Computed values

formula, symmetry, system, method, remark, result, expt.
cubic Laves phase HfMo2, -, -, DFT (r2SCAN), -, enthalpy of formation -0.17 eV atom⁻¹, "formation enthalpy -19.2 kJ/mol, or -0.06633 eV/atom (powder, high-temperature direct synthesis calorimetry)"
C19H11Cl2N3O2S, "P-1, no. 2", -, r2SCAN+rVV10, -, enthalpy of formation -0.08 eV atom⁻¹, -
LaSrMgIn, F-43m, -, DFT-PBEsol, -, volume per atom 31.1 A^3/atom, -
Fe2MoTa3, "P4/mmm, no. 123", -, DFT (r2SCAN), -, average Bader charge of Ta 0.74 e; average Bader charge of Mo -0.63 e; average Bader charge of Fe -0.79 e, -
Y2MoO3(SeO3)3, P-1, interstitial Mo, r2SCAN with HSE06 band edges, -, ε(3+/6+) − E_v 0.76 eV; E_c − ε(3+/6+) 3.42 eV; ε(2+/3+) − E_v 1.91 eV; E_c − ε(2+/3+) 2.27 eV; ε(+/2+) − E_v 2.32 eV; E_c − ε(+/2+) 1.86 eV, -
amorphous Ga47In31Zn22 oxide, -, -, r2SCAN+rVV10, a learned potential made the glass, gravimetric density 5.814 g/cm³; Young's modulus of elasticity 100.091 GPa; average cation coordination number 4.785; avg. bond length 2.003 Å; ΔE_f -1.844 eV atom⁻¹, -
AuO4Pd3, "Cmmm, no. 65", -, "Meep, on r2SCAN", -, extinction ratio of the wire-grid polariser at a wavelength of 193 nm 27.5 dB; WGP transmission T (λ = 193 nm) 28 %, -
LaPdY2, "Cmcm, no. 63", -, DFT (r2SCAN), -, net magnetization 0.12 T; spin polarization at the Fermi level 31 %, -
CaHgO2, C2/m, -, DD-RSH-CAM with spin-orbit coupling, -, computed band gap E_g 5.43 eV, -
Dy3Ni6Si2, Im-3m, -, DFT (r2SCAN), -, main component V_zz of the EFG tensor at Ni 1.89 ×10²¹ V/m²; asymmetry parameter of the electric field gradient at Ni 0.26; modulus of the nickel nuclear quadrupole coupling e²Qq/h 7.40 MHz; highest-frequency Ni NQR line 3.74 MHz; main component V_zz of the EFG tensor at Si -0.60 ×10²¹ V/m²; asymmetry parameter of the electric field gradient at Si 0.00, -
lanthanum oxyorthosilicate, "C2/c, no. 15", "F at the O position, 4e site (0, 0.25, 0.25)", r2SCAN with HSE06 band edges, -, unpaired-electron count n_unp at a net charge of +1 0.00; unpaired-electron count n_unp at a net charge of 0 1, -
InSb2, P6/mmm, -, PET-MAD-S 1.6 (machine-learned potential), -, enthalpy of formation 0.16 eV atom⁻¹, -
monoclinic ZrO2, P21/c, Al on Zr's site next to Ta on Zr's site, PBE0, -, E_b (isolated defects minus complex) for Al(Zr)^{×} + Ta(Zr)^{•} → (Al(Zr)-Ta(Zr))^{•} 0.15 eV; E_b (isolated defects minus complex) for Al(Zr)′ + Ta(Zr)^{•} → (Al(Zr)-Ta(Zr))^{×} 0.38 eV; E_b (isolated defects minus complex) for Al(Zr)′ + Ta(Zr)^{×} → (Al(Zr)-Ta(Zr))′ 0.14 eV, -
AuCu3-type uranium trialuminide, -, -, DFT-PBEsol, -, enthalpy of formation -0.05 eV atom⁻¹, "formation enthalpy -105 kJ/mol (at 293 K, by solution calorimetry)"
In2S3, I41/amd, electrons, HSE06 with spin–orbit coupling, -, highest power factor normalised by the relaxation time at 300 K 1.7 ×10¹⁰ W/(m K² s); highest power factor normalised by the relaxation time at 600 K 4.7 ×10¹⁰ W/(m K² s); highest power factor normalised by the relaxation time at 900 K 8.3 ×10¹⁰ W/(m K² s), -
Se7Sn5, "C2/m, no. 12", holes in the valence band, HSE06 with spin–orbit coupling, -, Seebeck coefficient α for a doping density of 1e+20/cm³ at 600 K 12 μV K⁻¹; Seebeck coefficient α for a doping density of 1e+21/cm³ at 600 K 24 μV K⁻¹, -